First-principles data

Calculations on C₈H₆N₂O₂ in P1̄ with HSE06 yield a calculated min. direct gap of 2.81 eV and a calculated band gap with SOC of 2.81 eV.
With r2SCAN+rVV10, we obtain for the MnPt(001) [P4/mmm]/Bi₂TeO₅(100) [Aem2] interface a minimum interfacial distance of 2.00 Å and an interface dipole potential step ΔV of -0.11 eV.
With HSE06, we obtain for BaAgSb in P6̄m2 a calculated E_gap of 0.4 eV.
With r2SCAN+D3(BJ), we obtain for C₁₁H₁₃ClN₂O in P1̄ (+0.5% strain applied along the [100] axis) (remark: doubtful) a directionally averaged hole effective mass (harmonic mean) of 5.400 m_e.
Calculations on the (1-10) surface of Na2Mn3O7 in P-1 with r2SCAN+U yield a surface ionisation energy of 3.2 eV.
Calculations on ScAgAl in P6̄m2 with r2SCAN yield a ratio of absorption cross-section to particle volume for a small sphere suspended in water at wavelengths of 400 to 700 nm of 23 μm²/μm³ and a ratio of absorption cross-section to particle volume for a small sphere suspended in water at wavelengths of 700 to 1350 nm of 4.9 μm²/μm³.
Calculations on hole carriers in MgMo₃S₄ in P1̄ with r2SCAN with spin–orbit coupling (remark: The undoped crystal's own electrons and holes change the coefficient by 10 μV/K or more up to 10¹⁸ per cm³ at 900 K, and the second set's often at heavier doping and lower temperature too. Those values hang on the gap, and on giving electrons and holes the same relaxation time. r2SCAN usually makes a gap too narrow. HSE06 gives these bands a gap of 1.89 eV) yield a peak relaxation-time-normalized power factor at room temperature of 13 ×10¹⁰ W/(m K² s), a peak relaxation-time-normalized power factor at 600 K of 20 ×10¹⁰ W/(m K² s) and a peak relaxation-time-normalized power factor at 900 K of 22 ×10¹⁰ W/(m K² s).
Calculations on Y₇P₃ in P6₃mc with r2SCAN+rVV10 yield a V_zz at the P nucleus of -3.06 ×10²¹ V/m² and an electric field gradient asymmetry η at the phosphorus nucleus of 0.06.
Measurements on LaAg2Si2 (I4/mmm) find a = 4.295, c = 10.64 Å (diffraction). Calculations on LaAg2Si2 in I4/mmm with PBEsol yield a D_calc of 7.147 g/cm³, an average distance from each atom to its closest neighbor of 2.615 Å, a cell length a of 4.259 Å, a c-axis lattice parameter of 10.53 Å and an average distance from the La site to its 16 nearest neighbors of 3.308 Å.
With r2SCAN, we obtain for Ba₂ZrSnO₆ in Fm3̄m a frequency of the strongest IR mode of 252 cm^-1, an intensity of the strongest IR band of 5626 km/mol, a total integrated IR intensity of 10299 km/mol and a highest longitudinal-optic (LO) polar mode frequency of 703 cm^-1.
With r2SCAN+rVV10, we obtain for BeSn₂N₂ in P2₁ an enthalpy of formation of -0.4 eV per atom.
With r2SCAN, we obtain for Ta₂NbSb in Ama2 a Fermi-level DOS including spin-orbit effects of 0.28 per eV per atom.
Calculations on O_N (6-fold site) in SrHf₃N₄ in P6₃/mmc (site fraction 1/24) with r2SCAN yield a mean density of states in a window of roughly ±0.4 eV centred on E_F of 0.215 states/eV per atom.
Calculations on perovskite SrCeO₃ with r2SCAN (remark: without LO-TO splitting) yield a highest phonon wavenumber at q = 0 (without LO–TO splitting) of 657 cm^-1.
With r2SCAN+rVV10 with HSE06 band edges, we obtain for YN(100) [Fm3̄m] with a Sr₃SiO(100) [Pnma] overlayer a valence-band edge of Sr₃SiO above that of YN of 1.32 eV and a conduction-band edge of Sr₃SiO above that of YN of 0.935 eV.
With PBEsol, we obtain for Sc₂Ge₂O₅ in P3̄m1 (remark: doubtful) a directionally averaged hole effective mass (harmonic mean) of 0.990 m_e.